Simulation summary

Calculations on monoclinic lanthanum borate (at a temperature of 300 K) with DFT-r2SCAN yield a median mean free path Λ of thermal energy carriers of 9.5 nm, a median heat-carrier speed of 2.7 km s⁻¹ and a median phonon lifetime (heat-carrying modes) of 3.1 ps. With DFT-r2SCAN, we obtain for SmNiGe3 (Cmmm) (remark: metallic, and in good metals electrons carry most of the heat) a carrier thermal conductivity at 300 K according to the Wiedemann–Franz law of 25 W/m-K, a bulk-to-shear modulus ratio of 1.46, a longitudinal elastic wave velocity (vl) of 5.10 km s⁻¹, a transverse speed of sound of 3.05 km s⁻¹, an average sound velocity of 3.38 km s⁻¹, a Debye temperature of 382 K and a minimum lattice contribution to the thermal conductivity of 0.90 W/m-K. Calculations on Mg3Si2 (P4/mbm) with PET-OMat-S (machine-learned potential) yield an atomic volume of 19 Å3/atom. Calculations on Ca5Ga2N4 (Cmce) with DFT-r2SCAN (remark: without LO-TO splitting) yield a top zone-centre optical mode of 570 1/cm. Calculations on the (100) surface of Li2Mn(SO4)2 (P21/c) with DFT-r2SCAN yield a surface energy γ of 0.6 J m⁻². With optB86b-vdW, we obtain for CuAsS (P-3m1) a ΔHf of -0.2 eV atom⁻¹. Experiment gives CuAsS (Pnma) a formation enthalpy of -64.3 kJ/mol (at 298 K, by electromotive force measurements). With DFT-r2SCAN, we obtain for HfVAl2 (I4/mmm) a density of 7.191 g/cm^3, a mean nearest-neighbour (NN) spacing of 2.830 Å, a unit cell dimension a of 4.002 Å, a lattice constant c of 8.172 Å and a mean distance between the hafnium site and the 12 closest atoms of 2.850 Å. Calculations on Ni2AuSn4 (R-3m) with r2SCAN+rVV10 yield a ΔHf of -0.2 eV atom⁻¹.